Simulation summary

| Crystal | Space group | Method | Theoretical electronic band gap [eV] | lab value |
|---|---|---|---|---|
| SrYIr₄ | F-43m, #216 | mBEEF | 0.0 | - |
| As₂Se₂S | C2/m, #12 | rev-vdW-DF2 | 0.6 | As2Se2S (amorphous): optical gap = 1.62 eV (298 K, glass; edge at 15% transmission, 0.178 cm thick (absorption about 8 cm-1), optical transmission) |
| Cu3VO4 | I-42m | r2SCAN+U | 0.4 | optical gap = 1.17 eV (roughly, at an unstated temperature, by diffuse reflectance, on a powder) |
| AuAl | P-6m2, #187 | GW (G0W0 from PBEsol) | 0.0 | AuAl (phase not stated): band gap = 0 eV (metallic, no gap) |